[DFT (r2SCAN)] FeGe3 (P-1): magnetization M = 0.00 Bohr magnetons per atom
[hybrid DFT (HSE06)] Ba2AmOsO6 (Fm-3m): calculated direct gap Eg^dir = 1.17 eV
[DFT (r2SCAN)] Sc2RhPt (P4/mmm): unscreened Drude plasma frequency ħω_p = 6.38 eV, minimum unscreened plasma energy over polarizations = 5.76 eV, lowest plasmon energy ħω_pl = 11.57 eV, plasmonic FOM (−Re ε/Im ε) at 633 nm = 0.81, absorptance averaged over the solar spectrum in the opaque limit = 37 %, fraction of daylight transmitted by a 10-nm-thick film = 54 %
[DFT (r2SCAN)] NaMgHg2F8 (C2/m): μ_0M_s = 0.068 T, spin polarization at the Fermi level = -100 %
[r2SCAN+rVV10] tetragonal IrO2(110)/tetragonal ZnIn2Te4(100) interface (remark: this method failed a lab check: work of separation): interfacial work of separation = 1.38 J/m^2
[DFT (r2SCAN)] NdIr2Al2 (P4/nmm) (remark: 4f moments left out): magnetization M = 0.00 Bohr magnetons per atom
[DFT (r2SCAN)] Zr4CoRu3 (P4/mmm): Co-site Vzz = 0.45 ×10²¹ V/m², asymmetry parameter of the electric field gradient at Co = 0.00, magnitude of the Co quadrupole coupling constant = 4.52 MHz, highest-frequency Co NQR line = 0.970 MHz
[r2SCAN+rVV10] AgGe4Te5 (I4/mmm): imaginary part of the interband dielectric function at 0.5 eV = 49, imaginary part of the interband dielectric function at 0.75 eV = 40, imaginary part of the interband dielectric function at 1 eV = 49, imaginary part of the interband dielectric function at 1.25 eV = 75, imaginary part of the interband dielectric function at 1.5 eV = 75, imaginary part of the interband dielectric function at 2 eV = 39
[r2SCAN+rVV10 with HSE06 band edges] C2/m As2Te3(100) on R-3m RbTmS2(0001) (remark: 4f levels left out): barrier height for holes going from As2Te3 to RbTmS2 = -0.45 eV, barrier height for electrons going from RbTmS2 to As2Te3 = -2.96 eV
[rev-vdW-DF2] ZrSe3 (zirconium triselenide) (Cmcm): mean atomic volume = 24.1 Å^3/atom [measured: ZrSe3 (P21/m): volume = 23.89 Å³/atom (diffraction)]
[r2SCAN with HSE06 band edges] gold oxide Au2O3 (#43), neodymium substitutional on gold: number of unpaired electrons outside 4f shells in charge state +1 = 1, number of unpaired electrons outside 4f shells in charge state 0 = 0.00
[DFT (r2SCAN)] PtGaO2 (R-3m): ΔEf = -1.40 eV atom⁻¹
[r2SCAN + SOC] Ba2ZnN2 (I4/mmm) (remark: The undoped crystal's own electrons and holes change the coefficient by 10 μV/K or more up to 10¹⁸ per cm³ at 600 K and up to 10¹⁹ at 900 K, and the second set's often at heavier doping and lower temperature too. Those values, of which some even have their sign reversed, hang on the gap, and on giving electrons and holes the same relaxation time. r2SCAN usually makes a gap too narrow. HSE06 gives these bands a gap of 1.21 eV): undoped conductivity σ along lattice vector a divided by scattering time τ at 600 K = 0.012 ×10¹⁸ per Ω m s, undoped conductivity σ along lattice vector a divided by scattering time τ at 900 K = 0.22 ×10¹⁸ per Ω m s, intrinsic c-axis conductivity normalised by the relaxation time τ at 600 K = 0.017 ×10¹⁸ per Ω m s, intrinsic c-axis conductivity normalised by the relaxation time τ at 900 K = 0.32 ×10¹⁸ per Ω m s
[DFT (PBEsol)] Pt3GeSi2 (Cm) (remark: doubtful: it relaxed to a cell whose proportions differ from the given one's by over 8%): N(E) within ~0.2 eV of EF = 0.377 states/eV per atom, Voigt–Reuss–Hill shear modulus = 24.32 GPa, VRH Young's modulus = 68.94 GPa, free-carrier plasma energy averaged over all directions = 6.032 eV, in-plane Drude plasma frequency = 6.529 eV, intraband plasma frequency ωp (E ∥ c) = 4.888 eV
[hybrid DFT (HSE06)] KErO2 (R-3m), C substituting for O (C_O) (remark: further charges may be stable; 4f levels left out): (+4/0) CTL above the VBM = 2.31 eV, (+4/0) CTL below the CBM = 3.33 eV, (0/−1) CTL above the VBM = 3.56 eV, (0/−1) CTL below the CBM = 2.08 eV, (−1/−2) CTL above the VBM = 4.34 eV, (−1/−2) CTL below the CBM = 1.30 eV
[DFT (r2SCAN)] Ba2YPdO6 (Fm-3m): imaginary part of the interband dielectric function at 0.5 eV = 2.5, imaginary part of the interband dielectric function at 0.75 eV = 1.9, imaginary part of the interband dielectric function at 1 eV = 2.8, imaginary part of the interband dielectric function at 1.25 eV = 1.6, imaginary part of the interband dielectric function at 1.5 eV = 0.83, imaginary part of the interband dielectric function at 2 eV = 0.37
[rVV10] Ta2W2SSe7 (Pm), In substituting for W (In_W) (next to 2 S and 4 Se), 1/8 substitution: N(E) within ~0.4 eV of EF = 0.464 states/eV per atom
[DFT (r2SCAN)] NaYPd6O8 (Pm-3): mean atomic volume = 11.9 Å^3/atom
[r2SCAN+rVV10] Ba2YScTe5 (Cmc21): hull distance = 44 meV/atom, atomization energy per atom = 4.63 eV atom⁻¹, mass density = 5.42 g/cm3, heat of formation with spin-orbit effects included = -1.785 eV atom⁻¹
[r2SCAN+rVV10] Cs2CuVSe4 (Fddd): Cs-site Vzz = -1.10 ×10²¹ V/m², asymmetry parameter of the electric field gradient at Cs = 0.51, magnitude of the Cs quadrupole coupling constant = 0.091 MHz, highest-frequency Cs NQR line = 0.019 MHz, Cu-site Vzz = -1.10 ×10²¹ V/m², asymmetry parameter of the electric field gradient at Cu = 0.51
[DFT (PBEsol)] Sr4Ag3AuBi4 (Cm): mean atomic volume = 28.3 Å^3/atom
[DFT (r2SCAN)] DyMg3 (Fm-3m): Tc (μ* = 0.10, no 4f moments) = 0.00 K, Tc (μ* = 0.16, no 4f moments) = 0.00 K
[DFT (r2SCAN)] K2Pb2Ge2O7 (P-3): K-site Vzz = 0.43 ×10²¹ V/m², asymmetry parameter of the electric field gradient at K = 0.00, magnitude of the K quadrupole coupling constant = 0.626 MHz, highest-frequency K NQR line = 0.313 MHz, Pb-site Vzz = -37.7 ×10²¹ V/m², asymmetry parameter of the electric field gradient at Pb = 0.00
[DFT (r2SCAN)] Na3Tl3SnO8 (R-3m): ΔEf = -1.33 eV atom⁻¹
[r2SCAN+U] Cs5Np2F12 (P-1): mean Cs Bader volume = 35.1 Å^3, mean Np Bader volume = 16.6 Å^3, mean F Bader volume = 16.0 Å^3
[r2SCAN and r2SCAN+rVV10] Mg2HgSe3 (Cc) (remark: signs depend on the cell's orientation): electro-optic coefficient r42 = -2.98 pm/V, electro-optic coefficient r13 = -2.13 pm/V, electro-optic coefficient r31 = -1.30 pm/V, electro-optic coefficient r53 = 0.66 pm/V
[r2SCAN with HSE06 band edges] MgZn3Se4 (I-42m), Li substituting for Zn (Li_Zn), 4d site at (0, 0.5, 0.25), at the chemical potential limit giving the lowest defect formation energy (remark: further charges may be stable): defect formation energy ΔHD,q (q = +1, EF = EV) = 1.47 eV, defect formation energy ΔHD,q (q = 0, EF = EV) = 1.16 eV, defect formation energy ΔHD,q (q = -1, EF = EV) = 1.38 eV
[vdW-DF2] double perovskite cesium sodium iron chloride: mean atomic volume = 29.4 Å^3/atom [measured: volume = 27.64 Å³/atom (300 K, diffraction)]
[r2SCAN+U and HSE06] Ba3FeO4 (R-3c): highest LO frequency of the IR-active modes = 644 cm^-1
[r2SCAN+rVV10] Cr2TaSe6 (C2/m): abs(m_spin) on Cr (SOC) = 2.76 Bohr magnetons, net spin moment μS from a spin-orbit calculation = 5.39 μB per formula unit
[DFT (r2SCAN)] Rb2CuCr4O14·2H2O (P-1) (remark: without LO-TO splitting): highest optical phonon frequency at Γ = 3431 cm^-1
[r2SCAN+rVV10] P-43m Cu3TaS4(100) on Fm-3m BaO(100): closest atomic contact across the interface = 1.83 angstrom